Simulation summary

Au7Zn3 [C2/m] by r2SCAN → theoretical Eg 0.0 eV
InPS4 [I-4], at the r2SCAN geometry by r²SCANh → theoretical Eg 3.5 eV; vs lab value: band gap 3.44 eV
Al2LiN3Sr [P63/mmc] by HSE06 → theoretical Eg 1.2 eV
Co3CuMo3 [R3m], external pressure of 8 GPa by N12 → theoretical Eg 0.0 eV
potassium hexafluoroiridate(V) [R-3m], (11-20)-oriented surface, film thickness 3.8 Å by r²SCAN+rVV10 → theoretical Eg 0.4 eV
AuCo2In3Ni4 [Pm] by HSE06 → theoretical Eg 0.0 eV
antifluorite sodium telluride by PBEsol → theoretical Eg 2.0 eV
CdS3Zn2 [I-4m2] by GW (G0W0@PBE) → theoretical Eg 2.6 eV
silver arsenide [I4/mmm] by r2SCAN → theoretical Eg 0.0 eV
Co2Ga3Pt [P4/mmm] by r²SCAN-L → theoretical Eg 0.0 eV
KUCuTe3 [Cmcm] by HSE06 (remark: doubtful) → theoretical Eg 1.5 eV
CuF6Li [C2/c] by HSE06 → theoretical Eg 2.3 eV